Computed values

CsVOBr2Cl2 in C2
functional: PBEsol
shear modulus (Hill average): 3.57 GPa
Young's modulus (Hill average): 9.28 GPa
highest zone-centre vibration of the computed cell: 1045 cm⁻¹
Poisson's ratio (Hill average): 0.299
longitudinal speed of sound in a polycrystal: 1.891 km/s
transverse speed of sound in a polycrystal: 1.013 km/s

AgInGeTe4 in I-4
functional: r2SCAN+rVV10 shifted to the HSE06 gap
refractive index at 589 nm (across c): 4.32
refractive index at 589 nm (along c): 3.91

ordered In0.6Ga0.4P0.4Sb0.6 in R3m, -1% [0001] uniaxial strain
functional: SevenNet-l3i5 (machine-learned potential)
lowest optical phonon at the zone centre (negative if imaginary): 25.90 cm⁻¹

CeRuAsO in P4/nmm
functional: r2SCAN
interband ε2 (3 eV): 8.4
interband ε2 (5 eV): 6.8

ordered LaCuAl2.5Ga0.5 in Amm2
functional: r2SCAN
bulk modulus: 87 GPa

MgVAsO6 in P-31c
functional: r2SCAN
field gradient Vzz (O): 7.09 ×10²¹ V/m²
field gradient's asymmetry (O): 0.63
quadrupole coupling size (O): 4.39 MHz
highest NQR line (O): 1.23 MHz

CaYNi4P4 in P4/mmm
functional: r2SCAN
shear modulus: 86.4 GPa
Young's modulus: 215 GPa
Poisson ratio: 0.24
density: 5.79 g/cm³
hydrostatic bulk modulus: 140 GPa
universal anisotropy index: 0.27

Rh5Be7 in Immm
functional: r2SCAN
nearest neighbours (Rh–Be): 2.26 Å
nearest neighbours (Be–Be): 2.46 Å

Sr2PbO4 in Pbam
functional: r2SCAN
isochoric specific heat at 298 K: 0.335 J/(g K)

YTeO4F in C2/m
functional: r2SCAN
electron mass (at 3° from c): 0.71 m_e
electron mass (along b): 0.74 m_e
electron mass (at 3° from the normal to the bc plane): 0.99 m_e

Sr3B6O11F2 in P21, La on the Sr site, site at 0.45 0.16 0.95, multiplicity 2, Wyckoff letter a
functional: HSE06
transition level above valence band (+1/0): 5.83 eV
transition level below conduction band (+1/0): 1.41 eV
transition level above valence band (0/-1): 5.89 eV
transition level below conduction band (0/-1): 1.36 eV

Ag5Ga2 in C2/c
functional: r2SCAN+rVV10
volume: 16.6 Å³ per atom

Pt(001) on scheelite-structured SrMoO4(112)
functional: r2SCAN+rVV10
remark: this method failed a lab check: a work of adhesion's change between two substrates
work of separation: 0.93 J/m²
work of adhesion (at most twice the metal's surface energy): 0.93 J/m²
contact angle: 129 degrees

K(O2)F2 in C2/m
functional: r2SCAN+rVV10
theoretical band gap: 1.45 eV

Zr5Zn4Ga in P4/mmm
functional: r2SCAN
remark: metallic, and in good metals electrons carry most of the heat
bulk over shear modulus: 3.43
longitudinal sound speed: 4.73 km/s
transverse sound speed: 2.17 km/s
mean sound speed: 2.44 km/s
Debye temperature: 275 K
minimum lattice thermal conductivity: 0.72 W/(m K)

RbReO3Cl in P21/m
functional: r2SCAN
density: 4.650 g/cm³
mean distance to the nearest neighbour: 2.197 Å
lattice constant a: 6.516 Å
lattice constant b: 3.990 Å
lattice constant c: 10.28 Å
β of the conventional cell: 108.4 °

SrCaNF in R3m, Nd on the Ca site, at the allowed chemical potentials that minimize its formation energy
functional: r2SCAN with HSE06 band edges
formation energy with Fermi level in mid gap: -0.15 eV

ordered Si1.5Ge0.5C in I-4m2, +3% (100) biaxial strain
functional: HSE06
remark: doubtful
energy relative to the unstrained cell: 16.08 meV/atom

YHfNi2Al4 in Amm2
functional: r2SCAN
bulk modulus: 121 GPa

FeB2O4 (011) in P-1, B-terminated, with 2 O beneath, from the bulk band edges
functional: r2SCAN+U
surface electron affinity: 2.32 eV

Sc2TaRu3 in P4/mmm
functional: r2SCAN
resistivity times mean free path along worst axis: 21.7 ×10⁻¹⁶ Ω m²

TaMo3Se7Te in P3m1, at 1.5 gigapascals
functional: optB88-vdW
theoretical band gap: 0.00 eV

La2ZnGa2 in C2/m
functional: r2SCAN
states at the Fermi level: 0.55 per eV per atom

monolayer InOBr stacked on monolayer WSeTe
functional: r2SCAN+rVV10 with HSE06 band edges
remark: this method failed a lab check: barrier for holes
hole barrier from the lower sheet into the upper: 3.24 eV

Au(110)/Bi4Si3O12(110)
functional: r2SCAN+rVV10
remark: this method failed a lab check: work of separation
work of separation: 0.701 J/m²

BaMgIn11 in C2/m, (001) surface, ending in half a plane of BaIn2 over 2 In
functional: r2SCAN
work function: 3.26 eV

MnGa2Se4 in I-4
functional: r2SCAN
largest atomic moment: 4.30 μB
magnetisation: 0.00 T
lead of parallel spins over the best other order: -8 meV per magnetic atom
expt.: ordered moment 4.8 μB (for Mn, neutron powder diffraction at 4.2 and 3 K)

Li2Co(CO3)2·4H2O in C2/c
functional: r2SCAN+U+rVV10
volume: 8.2 Å³ per atom

DyRu2Si2 in I4/mmm
functional: r2SCAN
mean Bader charge (Dy): 1.71 e
mean Bader charge (Ru): -1.13 e
mean Bader charge (Si): 0.27 e

TaNb2O5 in Pm-3n
functional: r2SCAN
density: 7.79 g/cm³
energy above competing phases: 92 meV/atom
cohesive energy: 7.01 eV/atom
states at Fermi level: 0.23 per eV per atom

V3Ir5 in Cmmm
functional: r2SCAN
shear modulus: 177 GPa
Young's modulus: 447 GPa
Poisson ratio: 0.26
density: 16.7 g/cm³
hydrostatic bulk modulus: 311 GPa
universal anisotropy index: 0.53

Sc8P4S3 in C2/m
functional: r2SCAN
electrons per atom (filled shells, Sc 3d): 1.9
band centre from the Fermi level (filled shells, Sc 3d): -3.03 eV
electrons per atom (filled shells, P 3p): 4.1
band centre from the Fermi level (filled shells, P 3p): -3.41 eV
electrons per atom (filled shells, S 3p): 4.8
band centre from the Fermi level (filled shells, S 3p): -5.26 eV